[r2SCAN meta-GGA] CuInGeS4 in I-4: volume per atom = 22 Å³/atom
[PET-OMat-S (machine-learned potential)] In5Al2Sb7 in R3m: formation energy = -0.1 eV atom⁻¹
[r2SCAN meta-GGA] trigonal potassium scandium chromium oxide KScCr₂O₈ in P3̄m1: effective mass of electrons in the (001) plane = 1.5 m₀, electron m* (∥ c) = 7.1 m₀
[r²SCAN+rVV10 with HSE06 band edges] orthorhombic barium yttrium gallium telluride Ba₂YGaTe₅ in Cmc2₁, Si_Ga defect (remark: further charges may be stable): N_unpaired (q = +1) = 0.00, N_unpaired (q = 0) = 1
[r²SCAN + SOC] monoclinic AsCd₂Sb₃Sn₂ in C2 (remark: The undoped crystal's own electrons and holes change the coefficient by 10 μV/K or more up to 10¹⁹ per cm³ at 300 K, up to 10¹⁹ at 600 K and up to 10²⁰ at 900 K, and the second set's often at heavier doping and lower temperature too. Those values, of which some even have their sign reversed, hang on the gap, and on giving electrons and holes the same relaxation time. r2SCAN usually makes a gap too narrow. HSE06 gives these bands a gap of 0.04 eV): thermopower S (undoped, best-conducting direction, 300 K) = -67 μV K⁻¹, thermopower S (undoped, best-conducting direction, 600 K) = -67 μV K⁻¹, thermopower S (undoped, best-conducting direction, 900 K) = -79 μV K⁻¹, 300 K undoped thermopower along the axis of second-highest σ = -69 μV K⁻¹, 600 K undoped thermopower along the axis of second-highest σ = -78 μV K⁻¹, 900 K undoped thermopower along the axis of second-highest σ = -99 μV K⁻¹
[r²SCAN+rVV10] fcc Co(100) grown on AlInP₂(001) [zincblende (100)]: shortest film–substrate distance = 2.18 Å, interface dipole (ID) = 0.48 eV
[r2SCAN meta-GGA] rhombohedral silver tantalum tungsten oxide AgTaWO₆ in R3: effective mass of electrons in the (001) plane = 0.99 m₀, electron m* (∥ c) = 0.76 m₀
[HSE06 + SOC] hexagonal diamond Si in P6₃/mmc, electron transport: thermopower at room temperature for a doping level of 1e+18 cm⁻³ = -499 μV K⁻¹, thermopower at room temperature for a doping level of 1e+19 cm⁻³ = -303 μV K⁻¹, thermopower at room temperature for a doping level of 1e+20 cm⁻³ = -129 μV K⁻¹, thermopower at room temperature for a doping level of 1e+21 cm⁻³ = -54 μV K⁻¹
[HSE06 + SOC] monoclinic strontium tantalum oxide Sr₃Ta₂O₈ in C2/c, electron transport: thermopower at room temperature for a doping level of 1e+18 cm⁻³ = -668 μV K⁻¹, thermopower at room temperature for a doping level of 1e+19 cm⁻³ = -470 μV K⁻¹, thermopower at room temperature for a doping level of 1e+20 cm⁻³ = -276 μV K⁻¹, thermopower at room temperature for a doping level of 1e+21 cm⁻³ = -105 μV K⁻¹
[r²SCAN+rVV10 with HSE06 band edges] O1-NiO2 in P-3m1, O vacancy: E_ZPL (hole capture, initial charge -1) = 1.78 eV, reorganization energy for hole capture by the q = -1 defect = 0.20 eV, average vibrational quantum for hole capture by a center of charge -1 = 52 meV, Huang–Rhys factor (lower bound) for hole capture in the -1 charge state = 3.7, classical hole capture barrier from the configuration coordinate diagram (initial charge -1) = 3.18 eV, PL peak position for radiative hole capture by the -1 charge state = 1.58 eV
[r2SCAN meta-GGA] KVOF4 in P21/c: √⟨u_a²⟩ of K at 298 K = 0.169 Å, √⟨u_b²⟩ of K at 298 K = 0.164 Å, 298 K rms displacement ⟨u_c²⟩^(1/2) of potassium atoms = 0.174 Å, √⟨u_a²⟩ of V at 298 K = 0.149 Å, √⟨u_b²⟩ of V at 298 K = 0.129 Å, 298 K rms displacement ⟨u_c²⟩^(1/2) of vanadium atoms = 0.117 Å
[r2SCAN meta-GGA] tetragonal calcium rhodium palladium arsenide Ca₂Rh₄PdAs₃ in P4̄m2: CIELAB lightness = 77, CIE 1976 a* coordinate = 2, CIELAB b* = 3, colour coordinate C* (CIELAB) = 4
[r2SCAN meta-GGA] Sm6OsO12 in R-3 (remark: 4f moments left out; the magnetic order is undecided): magnetization M = 0.1 Bohr magnetons per atom
[r2SCAN meta-GGA] beta-W, (001) in-plane biaxial strain of -1.5% (remark: without LO-TO splitting): ω_max(Γ) = 268 cm-1
[r2SCAN meta-GGA] cubic barium vanadium antimonide BaV₄Sb₁₂ in Im3̄: ρ = 6.61 g/cm^3, formation energy with respect to competing phases = 71 meV/atom, atomisation energy per atom = 3.24 eV atom⁻¹, DOS at the Fermi level = 0.60 per eV per atom
[r2SCAN meta-GGA] orthorhombic nickel gallium phosphide Ni₅GaP₂ in Immm: CIELAB lightness = 78, CIE 1976 a* coordinate = 2, CIELAB b* = 9, colour coordinate C* (CIELAB) = 10
[r2SCAN meta-GGA] orthorhombic intermetallic Ca₂Pt₄Zn₃ in Cmce: CIELAB lightness = 80, CIE 1976 a* coordinate = 0.00, CIELAB b* = 3, colour coordinate C* (CIELAB) = 3
[r2SCAN meta-GGA] rhombohedral intermetallic BaMg₄AuZn₂ in R3̄m: number of 5p electrons per barium atom in filled states = 6.0, occupied Ba 5p band center relative to the Fermi level = -14.05 eV, number of 5d electrons per gold atom in filled states = 9.8, occupied Au 5d band center relative to the Fermi level = -5.19 eV, number of 3d electrons per zinc atom in filled states = 10, occupied Zn 3d band center relative to the Fermi level = -7.34 eV
[HSE06 + SOC] orthorhombic palladium platinum sulfide PdPtS₂ in Pmmm: σ/τ (undoped, 600 K) = 0.00064 ×10¹⁸ per Ω m s, σ/τ (undoped, 900 K) = 0.031 ×10¹⁸ per Ω m s
[r2SCAN meta-GGA] orthorhombic GaLiO₄Si in Pna2₁: average Bader volume of Li = 3.3 Å³, average Bader volume of Ga = 8.6 Å³, average Bader volume of Si = 2.8 Å³, average Bader volume of O = 17.1 Å³
[HSE06 + SOC] PbB4O7 in Pmn21, electrons: (PF/τ)_max (300 K) = 3.5 ×10¹⁰ W/(m K² s), (PF/τ)_max (600 K) = 8.6 ×10¹⁰ W/(m K² s), (PF/τ)_max (900 K) = 12 ×10¹⁰ W/(m K² s)
[r2SCAN meta-GGA] antiperovskite AlCLa₃ (remark: has imaginary modes; without LO-TO splitting): ω_max(Γ) = 137 cm-1
[r²SCAN + SOC] triclinic AsF₃O in P1, electron transport: (PF/τ)_max (300 K) = 3.8 ×10¹⁰ W/(m K² s), (PF/τ)_max (600 K) = 11 ×10¹⁰ W/(m K² s), (PF/τ)_max (900 K) = 19 ×10¹⁰ W/(m K² s)
[HSE06 hybrid DFT] monoclinic lithium tantalum oxide Li₃TaO₄ in P2/c: calculated bandgap = 6.3 eV; vs measured: Li3TaO4 (alloy, Fm-3m): band gap 4.65 eV